Simulation summary

Q: What does r²SCAN give for Mg2Ag4In3 (space group R-3m, No. 166)?
A: The cell volume per atom is 20.2 A^3/atom.

Q: What does r²SCAN give for defect chalcopyrite CdIn2Te4 (at 1 GPa)?
A: The volume strain ε_V is -3.537 %.

Task: estimate the r2SCAN+rVV10 shifted to the HSE06 gap result for SnS (space group Cmcm, No. 63).
Answer: calculated absorption onset energy minus bandgap 0.83 eV, direct optical absorption onset E_onset at 10 μm⁻¹ 2.77 eV, linear absorption coefficient (direct transitions, 589 nm) 0.77 per μm and maximum theoretical PV efficiency for a 0.5-micrometer-thick absorber (direct absorption only) 11.1 %

Q: What does r²SCAN give for CaPdTeO6 (space group P-31c, No. 163)?
A: The effective mass of electrons is 5.00 m_0.

Task: estimate the r²SCAN result for HfRuP (space group P-62m).
Answer: mean atoms-in-molecules (AIM) charge on Hf 1.71 e, mean atoms-in-molecules (AIM) charge on Ru -0.52 e and mean atoms-in-molecules (AIM) charge on P -1.19 e

Task: estimate the r2SCAN+rVV10 result for Fe3InSn2 (space group P6/mmm, No. 191).
Answer: heat of formation 0.03 eV atom⁻¹

Task: estimate the r2SCAN+U result for FeTiIrO6 (space group P-31c).
Answer: density of states at the Fermi level with spin-orbit coupling 0.19 per eV per atom

Q: What does r2SCAN+U give for TlPbUCl6 (space group P-31c, No. 163)?
A: The main component V_zz of the EFG tensor at Tl is 1.42 ×10²¹ V/m², the η_Q(Tl) is 0.00, the main component V_zz of the EFG tensor at Pb is 4.25 ×10²¹ V/m², the η_Q(Pb) is 0.00, the main component V_zz of the EFG tensor at Cl is -4.79 ×10²¹ V/m² and the η_Q(Cl) is 0.51.

Q: What does r²SCAN give for La12SnGe5 (space group Immm, No. 71)?
A: The Fermi-level DOS projected onto La 5d orbitals (per eV per La atom) is 0.83, the Fermi-level DOS projected onto La 4f orbitals (per eV per La atom) is 0.071, the Fermi-level DOS projected onto Sn 5s orbitals (per eV per Sn atom) is 0.006, the Fermi-level DOS projected onto Sn 5p orbitals (per eV per Sn atom) is 0.094, the Fermi-level DOS projected onto Ge 4s orbitals (per eV per Ge atom) is 0.008 and the Fermi-level DOS projected onto Ge 4p orbitals (per eV per Ge atom) is 0.11.

Task: estimate the r2SCAN + spin-orbit coupling result for holes in Ge5Te4Se (space group I4/mmm) (remark: The undoped crystal's own electrons and holes change the coefficient by 10 μV/K or more up to 10¹⁸ per cm³ at 300 K, up to 10¹⁹ at 600 K and up to 10²⁰ at 900 K, and the second set's often at heavier doping and lower temperature too. Those values hang on the gap, and on giving electrons and holes the same relaxation time. r2SCAN usually makes a gap too narrow. HSE06 gives these bands a gap of 0.25 eV).
Answer: thermoelectric power at 600 K and a carrier density of 1e+18 cm⁻³ 106 uV/K, thermoelectric power at 600 K and a carrier density of 1e+19 cm⁻³ 143 uV/K, thermoelectric power at 600 K and a carrier density of 1e+20 cm⁻³ 157 uV/K and thermoelectric power at 600 K and a carrier density of 1e+21 cm⁻³ 62 uV/K

Q: What does r2SCAN+rVV10 give for Mn2TaTe6 (space group C2/m, No. 12)?
A: The Fermi-level DOS projected onto Mn 3d orbitals (per eV per Mn atom) is 0.24, the Fermi-level DOS projected onto Ta 5d orbitals (per eV per Ta atom) is 0.63, the Fermi-level DOS projected onto Te 5s orbitals (per eV per Te atom) is 0.009 and the Fermi-level DOS projected onto Te 5p orbitals (per eV per Te atom) is 0.37.

Q: What does r2SCAN with HSE06 band edges give for the point defect v_Sr in Sr3GeO5 (space group P4/ncc, No. 130) (site 8f at 0.06 0.94 0.25)?
A: The (0/−) defect level above the top of the valence band is 0.13 eV, the (0/−) defect level below the bottom of the conduction band is 4.50 eV, the (−/2−) defect level above the top of the valence band is 1.31 eV and the (−/2−) defect level below the bottom of the conduction band is 3.31 eV.

Q: What does r2SCAN+rVV10 with HSE06 band edges give for the point defect v_Cl in NbSeCl3 (space group P2/c, No. 13) (site 4g at 0.36 0.29 0.07)?
A: The no. of unpaired electrons for defect charge +1 is 0.00 and the no. of unpaired electrons for defect charge 0 is 1.

Task: estimate the r²SCAN result for Ag2ZnSnS4 (space group I-42m, No. 121).
Answer: Fröhlich polaron constant α of conduction electrons 0.326, polaron binding energy for electrons 11 meV, polaron effective mass m*_p (electron) 0.16 m_0, α_h 0.727, h⁺ polaron binding energy 25 meV and polaron mass for holes 0.93 m_0

Task: estimate the r²SCAN result for ZrTi2Au (space group Ama2, No. 40).
Answer: N(E_F) 0.70 per eV per atom

Task: estimate the r²SCAN result for Sc6CP2S3 (space group C2/m, No. 12).
Answer: main component V_zz of the EFG tensor at C -0.48 ×10²¹ V/m², η_Q(C) 0.06, main component V_zz of the EFG tensor at P -0.22 ×10²¹ V/m² and η_Q(P) 0.49

Q: What does r²SCAN give for CuGaS2 (space group P63/mmc, No. 194)?
A: The effective mass of electrons is 0.30 m_0.
As measured, CuGaS2 (I-42d) has an electron mass of 0.13 m_e (phase-shift-difference).

Task: estimate the PBEsol+SOC result for CoNi6AgAl8 (space group Cmmm, No. 65).
Answer: mean density of states in a window of roughly ±0.4 eV centred on E_F 0.435 states/eV per atom, maximum atom-resolved spin moment 0.363 Bohr magnetons and maximum absolute local orbital moment 0.013 Bohr magnetons

Q: What does HSE give for InGa4N5 (space group Cmc21)?
A: The calculated energy band gap is 2.55 eV.
In the lab, InGa4N5 (alloy, P63mc) shows a band gap of 2.58 eV (film, 51 nm, band-edge photoluminescence peak).

Q: What does r²SCAN give for YPtSi (space group Pnma, No. 62)?
A: The second-order elastic constant C44 is 91.4 GPa, the second-order elastic constant C55 is 74.5 GPa and the second-order elastic constant C66 is 54.9 GPa.

Q: What does r2SCAN with HSE06 band edges give for the point defect Mg_Ga in Ba2MgGa2P4 (space group C2/m, No. 12) (in the growth that favours it most)?
A: The E_form at the VBM (q = +1) is -0.51 eV and the E_form at the VBM (q = -1) is 0.65 eV.

Task: estimate the r²SCAN result for ReFeNi2 (space group Pmmn) (remark: the magnetic order is undecided).
Answer: magnetic moment 0.97 μ_B/atom

Q: What does r2SCAN+rVV10 give for P4/nmm ZrSiSe(001) on I4/mcm TlInTe2(110) (remark: this method failed a lab check: work of separation)?
A: The separation work is 0.246 J/m^2.

Task: estimate the a dielectric-dependent hybrid + spin-orbit coupling result for the β-(AlxGa1−x)2O3 (x = 0.75)/β-(AlxGa1−x)2O3 (x = 0.375) heterojunction grown on β-Al1.5Ga0.5O3(010) (remark: this method failed a lab check: barrier for holes).
Answer: valence band offset (β-Al1.5Ga0.5O3 relative to β-Al0.75Ga1.25O3) -0.151 eV

Task: estimate the PET-OMAD-S (machine-learned potential) result for the neutral point defect v_Pt in ScTi2PtN (space group I4/mcm, No. 140) (30-atom cell, from the pure elements).
Answer: formation enthalpy 4.06 eV

Q: What does r2SCAN+rVV10 give for a rhombohedral CuAlO2(01-12)/InGaP2(100) [zincblende (110)] junction?
A: The separation work is 0.55 J/m^2, the minimum interfacial distance is 2.31 angstrom and the interface dipole (ID) is -0.28 eV.

Q: What does HSE12s give for InAlTeS2 (space group Cm, No. 8)?
A: The effective mass of electrons is 0.22 m_0.

Task: estimate the GGA-PBEsol result for Sc5SiSeS3 (space group Cm, No. 8) (-3.6% biaxial strain in the (010) plane).
Answer: mean density of states in a window of roughly ±0.2 eV centred on E_F 0.385 states/eV per atom, ΔE vs. the undeformed cell 42.37 meV per atom and mean in-plane stress σ_∥ (positive = tensile) -11.56 GPa

Task: estimate the MGGAC result for the neutral point defect Si_i in Rb2SiAs2 (space group Ibam, No. 72) (30-atom cell).
Answer: calculated max. energy gap near E_F 1.553 eV and calculated energy gap between occupied and unoccupied states 1.553 eV

Q: What does r²SCAN give for Ni2Pd13 (space group P-1, No. 2)?
A: The second-order elastic constant C24 is 4.7 GPa, the second-order elastic constant C25 is -1.8 GPa, the second-order elastic constant C26 is -6.4 GPa, the second-order elastic constant C34 is -0.2 GPa, the second-order elastic constant C35 is -3.4 GPa and the second-order elastic constant C36 is 21.7 GPa.

Q: What does HSE06 + spin-orbit coupling give for holes in SrYAgSe2S (space group Cmcm)?
A: The thermoelectric power at 900 K and a carrier density of 1e+18 cm⁻³ is 667 uV/K, the thermoelectric power at 900 K and a carrier density of 1e+19 cm⁻³ is 470 uV/K, the thermoelectric power at 900 K and a carrier density of 1e+20 cm⁻³ is 279 uV/K and the thermoelectric power at 900 K and a carrier density of 1e+21 cm⁻³ is 125 uV/K.

Q: What does r2SCAN+rVV10 give for Pm-3m HoTl(100) on P4/ncc Sr3SiO5(101)?
A: The minimum interfacial distance is 2.05 angstrom and the interface dipole (ID) is 1.83 eV.